Calculated properties

compound	space group	theory	result	experimental value
Co<sub>2</sub>Sc<sub>2</sub>Ge	Immm	DFT (r2SCAN)	modulus of rigidity 54.9 GPa; elastic modulus (E) 143 GPa; Poisson ratio (ν) 0.30; mass density 5.91 g/cc; B 115 GPa; universal elastic anisotropy (A<sub>U</sub>) 0.69	-
La4PdGa12	Im-3m	DFT (r2SCAN)	modulus of rigidity 51.7 GPa; elastic modulus (E) 126 GPa; Poisson ratio (ν) 0.22; mass density 7.06 g/cc; B 75.4 GPa; universal elastic anisotropy (A<sub>U</sub>) 0.04	-
tetragonal InAgS<sub>2</sub>	-	DFT (r2SCAN)	modulus of rigidity 14.9 GPa; elastic modulus (E) 41.2 GPa; Poisson ratio (ν) 0.38; mass density 4.83 g/cc; B 58.9 GPa; universal elastic anisotropy (A<sub>U</sub>) 1.2	density 5 g/cm³ (chalcopyrite, low-temperature form), bulk modulus 54.1 GPa (chalcopyrite)
Li2Sr3	P42/mnm	DFT (r2SCAN)	modulus of rigidity 7.5 GPa; elastic modulus (E) 18.8 GPa; Poisson ratio (ν) 0.25; mass density 2.16 g/cc; B 12.7 GPa; universal elastic anisotropy (A<sub>U</sub>) 0.38	-
AuWNb<sub>2</sub>	Cmmm	DFT (r2SCAN)	modulus of rigidity 57.9 GPa; elastic modulus (E) 159 GPa; Poisson ratio (ν) 0.37; mass density 13.7 g/cc; B 212 GPa; universal elastic anisotropy (A<sub>U</sub>) 0.74	-
NbZr<sub>2</sub>Si<sub>2</sub>	P4/mbm	DFT (r2SCAN)	modulus of rigidity 111 GPa; elastic modulus (E) 270 GPa; Poisson ratio (ν) 0.22; mass density 6.20 g/cc; B 158 GPa; universal elastic anisotropy (A<sub>U</sub>) 0.16	-
CeIn<sub>7</sub>B<sub>8</sub>O<sub>24</sub>	R-3	DFT (r2SCAN)	modulus of rigidity 68 GPa; elastic modulus (E) 179 GPa	-
Al<sub>8</sub>Cu<sub>4</sub>Pr	I4/mmm	DFT (r2SCAN)	modulus of rigidity 72.0 GPa; elastic modulus (E) 177 GPa; Poisson ratio (ν) 0.23; mass density 5.09 g/cc; B 111 GPa; universal elastic anisotropy (A<sub>U</sub>) 0.01	-
Fe<sub>2</sub>Y<sub>2</sub>Ba<sub>4</sub>O<sub>11</sub>	Pmc2<sub>1</sub>	r2SCAN+U	modulus of rigidity 54.4 GPa; elastic modulus (E) 138 GPa; Poisson ratio (ν) 0.27; mass density 5.65 g/cc; B 99.8 GPa; universal elastic anisotropy (A<sub>U</sub>) 0.09	-
Ir<sub>3</sub>Ni	C2/m	DFT (r2SCAN)	modulus of rigidity 183 GPa; elastic modulus (E) 460 GPa; Poisson ratio (ν) 0.26; mass density 19.6 g/cc; B 317 GPa; universal elastic anisotropy (A<sub>U</sub>) 0.37	-
GaMnCrNbC<sub>2</sub>	P-6m2	DFT (r2SCAN)	modulus of rigidity 110 GPa; elastic modulus (E) 267 GPa	-
CuMnO2	C2/m	r2SCAN+U	modulus of rigidity 45.5 GPa; elastic modulus (E) 122 GPa; Poisson ratio (ν) 0.34; mass density 5.40 g/cc; B 112 GPa; universal elastic anisotropy (A<sub>U</sub>) 2.7	density 5380 kg/m³ (crednerite), bulk modulus 116 GPa (monoclinic distorted delafossite, powder, synchrotron XRD in diamond anvil cell)